Calculated properties

- MnF in Pnma: PBE V/N 15.8 Å³/atom
- tetragonal Ta₅In₃ in P4/mmm: PBE ρ_calc 12.04 g/cm3, energy above the convex hull of competing phases 123 meV/atom, atomisation energy per atom 5.83 eV per atom, D(EF) 0.89 per eV per atom
- hexagonal lithium phosphide, (112̄0) in-plane biaxial strain of +0.5%: GW (G₀W₀@PBE) theoretical bandgap energy 1.45 eV
- Sr2GeSe4 in Ama2, temperature: 300: Boltzmann equation in PET-MAD, on a structure that the potential relaxed and DFT didn't ratio of coherences' conductivity κC to total lattice thermal conductivity at 300 K (Boltzmann equation, machine-learned force field) 48 %, τ_4ph⁻¹/τ_tot⁻¹ for heat-carrying phonons at T = 300 K (machine-learned potential, Boltzmann equation) 14 %, cutoff MFP giving half of the total lattice thermal conductivity at 300 K by the BTE with a machine-learned force field 1.3 nm
- hexagonal RbVI₃ in P6₃/mmc: PBE theoretical bandgap energy 1.27 eV
- tetragonal NbW₃ in P4/mmm: r2SCAN (remark: without LO-TO splitting) top zone-centre optical mode 263 1/cm
- LiLaTe2 in I41/amd: HSE06 theoretical minimum direct band gap 1.84 eV
- monoclinic RbScF₄ in P2₁/m: r2SCAN+rVV10 E_f -3.92 eV per atom
- hexagonal rubidium telluride (Rb₂Te) in P6₃/mmc, pressure: 1.5 GPa: PET-MAD-S 1.6 (machine-learned potential) lowest zone-center optical phonon frequency (negative if imaginary) 45.91 1/cm
- cubic Rb₂NaYBr₆ in Fm3̄m: r2SCAN+rVV10 total magnetic moment per atom 0.00 Bohr magnetons per atom
- monoclinic Hf₂Ti₂CN₃ in Cm: r2SCAN E_f -1.78 eV per atom
- orthorhombic Ca₂BeP₂ in Ibam: r2SCAN+rVV10 total magnetic moment per atom 0.00 Bohr magnetons per atom
- AgPS in Pnma: r2SCANh total magnetic moment per atom 0.00 Bohr magnetons per atom
- tetragonal copper(I) chloride (CuCl) in P4₂/ncm, temperature: 600, doping: 21: a relaxation time of 10 fs in r2SCAN with spin-orbit coupling doping-optimized n-type power factor at 600 K for a 10 fs scattering time 10.1 μW/(cm K²), p-type PF_max (600 K, τ = 10 fs) 38.2 μW/(cm K²)
- orthorhombic Cs₄PtI₂ in Cmmm: PBE V/N 66.9 Å³/atom
- Ru in Fm-3m, (001) surface, 13.2 Å film: LDA work function 4.98 eV; vs measured: Ru (P63/mmc): work function 5.52 eV ((001) face, macroscopic work function)
- monoclinic ordered Ga₀.₆₂₅Al₀.₃₇₅N in Cm, uniaxially strained by -1% along [001]: PET-OMat-S (machine-learned potential) V/N 11.3 Å³/atom
- cubic Tl₂HfTeO₆ in Fm3̄m: r2SCANh V/N 13.3 Å³/atom
- orthorhombic Y₂SiO₄Se in Pbcm: HSE06 electronic part of the relative permittivity (εel) 4.58, lowest Γ-point optical vibrational wavenumber 60 1/cm, highest zone-centre vibrational frequency including the LO shift 1009 1/cm
- vacancy-ordered double perovskite cesium tellurium bromide: r2SCAN+rVV10 theoretical bandgap energy 2.10 eV; vs measured: optical gap 2.2 eV (optical)
- trigonal CoNiAs₂ in P3̄m1: r2SCAN ρ_calc 8.07 g/cm3, atomisation energy per atom 4.00 eV per atom
- cubic BaCd in Pm3̄m: r2SCAN ρ_calc 5.45 g/cm3, energy above the convex hull of competing phases -27 meV/atom, atomisation energy per atom 1.90 eV per atom, D(EF) 0.71 per eV per atom
- rhombohedral Tb₇MnI₁₂ in R3̄: r2SCAN+rVV10 ρ_calc 6.05 g/cm3
- cubic IrPtP in F4̄3m: r2SCAN, from the optical spectrum intraband plasma energy ħω_p 4.85 eV
- beta-cristobalite-type germanium dioxide in I4̄2d: PBE ρ_calc 3.46 g/cm3, atomisation energy per atom 4.92 eV per atom; vs measured: GeO2 (rutile, P42/mnm): density 6.26 g/cm³ (X-ray), cohesive energy 340.9 kcal/mol, or 4.928 eV per atom
- orthorhombic Ti₃WCN in Imm2, neutral point defect Cᵢ, 30-site supercell: PBE maximum change in position of a host atom 0.090 Å
- orthorhombic ordered Cs₀.₇₅Li₀.₂₅Pb in Cmcm: PBE ρ_calc 5.21 g/cm3, energy above the convex hull of competing phases 21 meV/atom, atomisation energy per atom 2.19 eV per atom
- tetragonal BaHfN₂ in P4/nmm: r2SCAN+rVV10 with independent particles and HSE06's gap, where absorption reaches 1 per μm (remark: by direct transitions alone, 0.05 eV above the indirect gap) threshold energy hν for an absorption coefficient of 1 per micron 2.29 eV
- TlAs in R-3m: r2SCAN E_f 0.03 eV per atom
- cubic Na₄H₃Cl in Pm3̄m: rSCAN (remark: doubtful: it includes the strain energy of another functional's geometry) mixing energy relative to NaCl and NaH in the Fm3̄m structure 70.25 meV/atom
- monoclinic Rb₃CuZrS₄ in P2₁: r2SCAN V/N 30.8 Å³/atom
- tetragonal Sm₂SbN in P4/nmm: PBEsol Hubbard-I f-to-conduction-band excitation energy 5.7 eV